{"formula": "PbLi2GeCl6", "sg": "R3, #146", "xc": "r2SCAN+rVV10", "E(VB) − E(VB−1) [eV]": 0.41}
{"formula": "Ni9Hf2Mg", "sg": "P4/mmm, #123", "xc": "DFT-r2SCAN", "density of states within about 0.4 eV of the Fermi energy [states/eV per atom]": 0.574, "spin polarization around the Fermi energy [%]": -38.19, "max. atomic spin moment ms [Bohr magnetons]": 0.498}
{"formula": "Ga4Au7Y3", "sg": "P-1, #2", "case": "mercury replacing gallium (5-fold site), 1 in 8", "xc": "DFT-r2SCAN", "energy of substitution [eV]": 0.92}
{"formula": "Cd2MgSeTe2", "sg": "P3m1, #156", "xc": "HSE12", "computed max. energy gap near EF [eV]": 1.676, "computed energy of the lowest unoccupied state relative to the highest occupied state [eV]": 1.676}
{"formula": "V3NpCs2F12", "sg": "R-3m, #166", "xc": "DFT-HSE06", "computed bandgap energy [eV]": 0.00}
{"formula": "In2Ir4Mg2B", "sg": "I4/mmm, #139", "xc": "DFT-r2SCAN", "average Bader volume of Mg [Å3]": 5.1, "average Bader volume of Ir [Å3]": 21.8, "average Bader volume of In [Å3]": 16.0, "average Bader volume of B [Å3]": 7.5}
{"formula": "Mg2CdZnSe4", "sg": "I-42m", "xc": "r2SCAN+rVV10", "mass per unit volume [g/cm3]": 4.40, "formation energy with respect to competing phases [meV atom⁻¹]": 17, "cohesive energy [eV atom⁻¹]": 3.28}
{"formula": "AgZnTa", "sg": "P4/nmm, #129", "xc": "DFT-HSE06", "density of states within about 0.2 eV of the Fermi energy [states/eV per atom]": 0.422}
{"formula": "C6H4ClOTl", "sg": "I-4, #82", "xc": "r2SCAN+rVV10", "computed lowest direct bandgap [eV]": 3.05, "bandgap calculated with spin–orbit coupling (SOC) [eV]": 2.80}
{"formula": "CaAs", "sg": "P-62m", "case": "electrons", "xc": "HSE06+SOC", "thermopower S with 1e+18 carriers/cm³ at 600 K [μV/K]": -285, "thermopower S with 1e+19 carriers/cm³ at 600 K [μV/K]": -339, "thermopower S with 1e+20 carriers/cm³ at 600 K [μV/K]": -180, "thermopower S with 1e+21 carriers/cm³ at 600 K [μV/K]": -69}
{"formula": "RhCo3Sb4", "sg": "P2/m, #10", "xc": "DFT-r2SCAN", "density of states at the Fermi energy including spin-orbit interaction [per eV per atom]": 0.50}
{"formula": "Ga3Ge", "sg": "P4/mmm, #123", "xc": "DFT-r2SCAN", "remark": "elastically unstable", "mass per unit volume [g/cm3]": 6.39}
{"formula": "Al2Ba2As3", "sg": "C2/m, #12", "xc": "r2SCAN+rVV10", "average volume per atom [Å³ per atom]": 27.6}
{"formula": "Gd2O3", "sg": "R-3c", "xc": "DFT-r2SCAN", "valence-band separation Ev1 − Ev2 within the VBM spin channel [eV]": 0.00}
{"formula": "Pt5RhHf2", "sg": "Pbam, #55", "xc": "DFT-r2SCAN", "wavelength of the reflectance dip [nm]": 550, "reflectance R(λ_dip) [%]": 49}
{"formula": "Sn4Se3SC4N4F4", "sg": "Pm, #6", "case": "-0.75% biaxial strain in the (001) plane", "xc": "DFT-HSE06", "computed Eg^dir [eV]": 3.613}
{"formula": "ZnMg2O3", "sg": "Cmc21, #36", "case": "native zinc interstitial, in the growth that favours it most", "xc": "r2SCAN with HSE06 band edges", "remark": "further charges may be stable", "defect formation energy at the valence band maximum (q = +2) [eV]": -2.44}
{"formula": "TlInW2O8", "sg": "C2/c", "xc": "DFT-r2SCAN", "E_above_hull [meV atom⁻¹]": 0.0, "cohesive energy [eV atom⁻¹]": 5.68, "mass per unit volume [g/cm3]": 8.71, "formation energy with SOC [eV atom⁻¹]": -2.056}
{"formula": "BN", "sg": "F-43m", "xc": "PET-OMAD-S (machine-learned potential)", "arithmetic mean of the Voigt and Reuss shear moduli [GPa]": 336.7, "Young's modulus (Voigt–Reuss–Hill average) [GPa]": 771.8, "elastic stiffness constant C11 [GPa]": 707.3, "elastic stiffness constant C12 [GPa]": 191.8, "elastic stiffness constant C44 [GPa]": 402.5, "ν_VRH": 0.146, "observed": "shear modulus 405 GPa (cubic, polycrystal, 298 K), Young's modulus 850 GPa (cubic, ceramic, 298 K), C11 820 GPa (cubic, 298 K), C12 190 GPa (cubic (c-BN)), C44 480 GPa, Poisson's ratio 0.15 (cubic)"}
{"formula": "Pt9Pd2Rh", "sg": "P4/mmm, #123", "xc": "DFT-r2SCAN", "C11 [GPa]": 307, "C12 [GPa]": 220, "C13 [GPa]": 214, "C33 [GPa]": 308, "C44 [GPa]": 89.6, "C66 [GPa]": 98.2}
{"formula": "Zn2AgPd2", "sg": "P4/mbm, #127", "xc": "DFT-r2SCAN", "Bader partial charge averaged over Pd sites [e]": -0.45, "Bader partial charge averaged over Ag sites [e]": 0.07, "Bader partial charge averaged over Zn sites [e]": 0.42}
{"formula": "Na2CdCoO4", "sg": "I-4", "xc": "DFT-HSE06", "largest absolute integrated magnetization in any Co atomic sphere [Bohr magnetons]": 2.23, "largest absolute integrated magnetization in any O atomic sphere [Bohr magnetons]": 0.11}
{"formula": "BeLiAsO4", "sg": "I-4, #82", "xc": "DFT-r2SCAN", "me* [m_e]": 0.60}
{"formula": "Cu2SiO3", "sg": "Cmc21, #36", "case": "n-type carriers", "xc": "HSE06+SOC", "thermopower S with 1e+18 carriers/cm³ at 900 K [μV/K]": -599, "thermopower S with 1e+19 carriers/cm³ at 900 K [μV/K]": -401, "thermopower S with 1e+20 carriers/cm³ at 900 K [μV/K]": -211, "thermopower S with 1e+21 carriers/cm³ at 900 K [μV/K]": -71}
{"formula": "YVO4(100)/TbVO4(100)", "xc": "r2SCAN+rVV10", "separation work [J m-2]": 1.60, "shortest interatomic distance across the interface [Å]": 2.29, "interface dipole potential [eV]": -0.00201}
{"formula": "CoCuSe4", "sg": "P21/c, #14", "xc": "DFT-r2SCAN", "free-carrier plasma frequency [eV]": 2.38, "vF,rms [×10⁵ m/s]": 3.36, "interconnect figure of merit ρλ [×10⁻¹⁶ Ω m²]": 32.4, "minimum unscreened plasma frequency [eV]": 2.32, "largest principal plasma frequency [eV]": 2.49, "ρλ product along the best axis [×10⁻¹⁶ Ω m²]": 31.7}
{"formula": "Co2Fe6N(101) slab", "sg": "I4/mmm, #139", "case": "4.1 Å film", "xc": "DFT-HSE06", "remark": "doubtful: it includes the strain energy of another functional's geometry", "surface energy σ [J m-2]": 2.11}
{"formula": "ZnCdS2", "sg": "Pna21, #33", "case": "at 300 K", "xc": "DFT-r2SCAN", "third- to second-order force ratio F3/F2 in percent at classical thermal displacements": 22, "Γ_4ph as a percentage of Γ_total for heat-carrying phonons": 19, "coherences' conductivity κC as a percentage of total lattice thermal conductivity": 1}
{"formula": "Sn2InLa9", "sg": "P4/mmm, #123", "xc": "DFT-r2SCAN", "free-carrier plasma frequency [eV]": 3.26, "vF,rms [×10⁵ m/s]": 3.41, "interconnect figure of merit ρλ [×10⁻¹⁶ Ω m²]": 17.0, "minimum unscreened plasma frequency [eV]": 3.11, "largest principal plasma frequency [eV]": 3.34, "ρλ product along the best axis [×10⁻¹⁶ Ω m²]": 16.2}
{"formula": "Ir2CeSi(001) slab", "sg": "I41/amd, #141", "case": "outermost layer Ir, subsurface Ce", "xc": "DFT-r2SCAN", "m_loc of the uppermost Ce sites [Bohr magnetons]": 0.83}
{"formula": "Ga3Cu4PdLa2", "sg": "P-4m2, #115", "xc": "DFT-r2SCAN", "average volume per atom [Å³ per atom]": 18.3}
{"formula": "Zn2Cu9Y3", "sg": "Immm, #71", "xc": "DFT-r2SCAN", "free-carrier plasma frequency [eV]": 4.35, "vF,rms [×10⁵ m/s]": 4.70, "interconnect figure of merit ρλ [×10⁻¹⁶ Ω m²]": 13.2, "minimum unscreened plasma frequency [eV]": 3.79, "largest principal plasma frequency [eV]": 5.25, "ρλ product along the best axis [×10⁻¹⁶ Ω m²]": 9.24}